Calculated properties

tetragonal Ti-Ta-Pd compound Ti9Ta3Pd16 (space group No. 123) / DFT (r2SCAN) / maximum local moment m_max 1.00 μ_B / Js 0.00 T / absolute value of the spin polarization at EF 0.00 % / magnetic energy difference ΔE = E_other − EFM (lowest-energy other order) -70.8 meV per magnetic atom
tetragonal Cr5GeB2 (space group No. 140) / DFT (r2SCAN) / maximum local moment m_max 1.88 μ_B / Js 0.00 T / absolute value of the spin polarization at EF 0.00 %
orthorhombic YFe2SiC (space group No. 63) / DFT (r2SCAN) / maximum local moment m_max 1.85 μ_B / Js 0.00 T / absolute value of the spin polarization at EF 0.00 % / magnetic energy difference ΔE = E_other − EFM (lowest-energy other order) -119 meV per magnetic atom
cubic LiMn2O4 (lithium manganese oxide) (space group No. 198) / r2SCAN+U (remark: the magnetic order is undecided) / maximum local moment m_max 3.94 μ_B / Js 0.33 T / magnetic energy difference ΔE = E_other − EFM (lowest-energy other order) 0.0 meV per magnetic atom
tetragonal Ti-Nb-Bi compound Ti2NbBi (space group No. 131) / r2SCAN+rVV10 / maximum local moment m_max 0.61 μ_B / Js 0.27 T / absolute value of the spin polarization at EF 36 % / magnetic energy difference ΔE = E_other − EFM (lowest-energy other order) 14 meV per magnetic atom
monoclinic CrSnF7 (chromium tin fluoride) (space group No. 13) / r2SCAN+U+rVV10 / maximum local moment m_max 2.38 μ_B / Js 0.00 T / magnetic energy difference ΔE = E_other − EFM (lowest-energy other order) -3.2 meV per magnetic atom
rhombohedral BiZn2Mn2GaTe4 (space group No. 160) / r2SCAN+rVV10 / maximum local moment m_max 4.33 μ_B / Js 0.00 T / magnetic energy difference ΔE = E_other − EFM (lowest-energy other order) -91 meV per magnetic atom
swedenborgite BaCaFe4O7 (space group No. 33) / r2SCAN+U / maximum local moment m_max 3.69 μ_B / Js 0.00 T / magnetic energy difference ΔE = E_other − EFM (lowest-energy other order) -117 meV per magnetic atom
rhombohedral Ti-Nb-Mn compound Ti3Nb2Mn5 (space group No. 166) / DFT (r2SCAN) (remark: the magnetic order is undecided) / maximum local moment m_max 2.81 μ_B / Js 0.16 T / absolute value of the spin polarization at EF 4 %
cubic Nb-Pt-Sn compound NbPtSn (space group No. 216) / DFT (r2SCAN) / maximum local moment m_max 0.72 μ_B / Js 0.19 T / absolute value of the spin polarization at EF 93 % / magnetic energy difference ΔE = E_other − EFM (lowest-energy other order) 49 meV per magnetic atom
tetragonal MnZn6In16PbSn8Sb32 (space group No. 111) / r2SCAN+rVV10 (remark: the magnetic order is undecided) / maximum local moment m_max 4.21 μ_B / Js 0.03 T / absolute value of the spin polarization at EF 28 % / magnetic energy difference ΔE = E_other − EFM (lowest-energy other order) -1 meV per magnetic atom
cubic Dy2V2O7 (dysprosium vanadium oxide) (space group No. 227) / r2SCAN+U (remark: 4f moments left out) / maximum local moment m_max 0.85 μ_B / Js 0.19 T / magnetic energy difference ΔE = E_other − EFM (lowest-energy other order) 6 meV per magnetic atom
Ag2Pd7F18 (space group P21/c) / r2SCAN+rVV10 / maximum local moment m_max 1.35 μ_B / Js 0.00 T
cubic Co2GaGe (cobalt gallium germanide) (space group No. 225) / DFT (r2SCAN) / maximum local moment m_max 0.83 μ_B / Js 0.36 T / absolute value of the spin polarization at EF 27 % / magnetic energy difference ΔE = E_other − EFM (lowest-energy other order) 50 meV per magnetic atom
tetragonal RaNdFe2O5 (radium neodymium iron oxide) (space group No. 123) / DFT (r2SCAN) (remark: 4f moments left out) / maximum local moment m_max 3.59 μ_B / Js 0.00 T / magnetic energy difference ΔE = E_other − EFM (lowest-energy other order) -163 meV per magnetic atom
tetragonal MnTiN (manganese titanium nitride) (space group No. 123) / DFT (PBEsol) / maximum local moment m_max 1.70 μ_B / Js 0.15 T / absolute value of the spin polarization at EF 69 % / magnetic energy difference ΔE = E_other − EFM (lowest-energy other order) 5 meV per magnetic atom
orthorhombic Pu-Fe-Al compound PuFeAl2 (space group No. 63) / DFT (r2SCAN) / maximum local moment m_max 4.46 μ_B / Js 0.66 T / absolute value of the spin polarization at EF 41 %
cubic Mg24Ni7PdO32 (magnesium nickel palladium oxide) (space group No. 221) / r2SCAN+U / maximum local moment m_max 1.65 μ_B / Js 0.00 T
orthorhombic Zr-Fe-Ir compound ZrFeIr (space group No. 74) / DFT (r2SCAN) / maximum local moment m_max 2.79 μ_B / Js 0.00 T / absolute value of the spin polarization at EF 0.00 % / magnetic energy difference ΔE = E_other − EFM (lowest-energy other order) -10 meV per magnetic atom
Nd2InTe (space group Fm-3m) / DFT (r2SCAN) (remark: 4f moments left out; the magnetic order is undecided) / maximum local moment m_max 0.10 μ_B / Js 0.01 T / absolute value of the spin polarization at EF 5 % / magnetic energy difference ΔE = E_other − EFM (lowest-energy other order) 2 meV per magnetic atom
orthorhombic Ti4CO (space group No. 74) / DFT (r2SCAN) (remark: the magnetic order is undecided) / maximum local moment m_max 0.12 μ_B / Js 0.12 T / absolute value of the spin polarization at EF 3 % / magnetic energy difference ΔE = E_other − EFM (lowest-energy other order) 3 meV per magnetic atom
trigonal Mg4VO5 (magnesium vanadium oxide) (space group No. 164) / r2SCAN+U / maximum local moment m_max 2.18 μ_B / Js 0.00 T / magnetic energy difference ΔE = E_other − EFM (lowest-energy other order) -315 meV per magnetic atom
Mn2Pd (space group Cmmm) / DFT (r2SCAN) / maximum local moment m_max 4.09 μ_B / Js 0.00 T / absolute value of the spin polarization at EF 0.00 % / magnetic energy difference ΔE = E_other − EFM (lowest-energy other order) -166 meV per magnetic atom
β-CrPO4 / r2SCAN+U / maximum local moment m_max 2.41 μ_B / Js 0.00 T / magnetic energy difference ΔE = E_other − EFM (lowest-energy other order) -7 meV per magnetic atom [observed: ordered moment = 2.5 μB (β, CrVO4 type, for Cr, neutron diffraction)]
VCo2Ni6Si2 (space group Immm) / DFT (PBEsol) (remark: the magnetic order is undecided) / maximum local moment m_max 0.50 μ_B / Js 0.00 T / absolute value of the spin polarization at EF 0.00 % / magnetic energy difference ΔE = E_other − EFM (lowest-energy other order) -3 meV per magnetic atom
shandite Co3Sn2S2 / DFT (r2SCAN) (remark: the magnetic order is undecided) / maximum local moment m_max 0.44 μ_B / Js 0.11 T / absolute value of the spin polarization at EF 100 % / magnetic energy difference ΔE = E_other − EFM (lowest-energy other order) 4 meV per magnetic atom [observed: ordered moment = 0.3 μB (rhombohedral shandite, for Co, earlier transport measurements as cited), saturation moment per atom = 0.1329 μB (shandite, magnetometry)]
orthorhombic LiGdZn6Ni8(CN)32 (space group No. 16) / DFT (r2SCAN) (remark: the magnetic order is undecided) / maximum local moment m_max 6.86 μ_B / Js 0.06 T / magnetic energy difference ΔE = E_other − EFM (lowest-energy other order) 0.0 meV per magnetic atom
tetragonal Cr3W2O10 (chromium tungsten oxide) (space group No. 102) / r2SCAN+U / maximum local moment m_max 2.47 μ_B / Js 0.00 T / magnetic energy difference ΔE = E_other − EFM (lowest-energy other order) -4 meV per magnetic atom
cubic Sc6Al2N (scandium aluminum nitride) (space group No. 225) / DFT (r2SCAN) (remark: the magnetic order is undecided) / maximum local moment m_max 0.06 μ_B / Js 0.06 T / absolute value of the spin polarization at EF 2 % / magnetic energy difference ΔE = E_other − EFM (lowest-energy other order) 1 meV per magnetic atom
V4SiSe4S4 (space group I-4m2) / r2SCAN+rVV10 (remark: the magnetic order is undecided) / maximum local moment m_max 1.77 μ_B / Js 0.37 T / absolute value of the spin polarization at EF 75 % / magnetic energy difference ΔE = E_other − EFM (lowest-energy other order) 4 meV per magnetic atom
triclinic Hg15Cd16RuO16Se16 (space group No. 1) / DFT (r2SCAN) (remark: the magnetic order is undecided) / maximum local moment m_max 0.42 μ_B / Js 0.01 T / absolute value of the spin polarization at EF 34 % / magnetic energy difference ΔE = E_other − EFM (lowest-energy other order) 3 meV per magnetic atom
tetragonal U3Si2C2 (space group No. 139) / DFT (r2SCAN) / maximum local moment m_max 2.16 μ_B / Js 0.14 T / absolute value of the spin polarization at EF 57 % / magnetic energy difference ΔE = E_other − EFM (lowest-energy other order) -49 meV per magnetic atom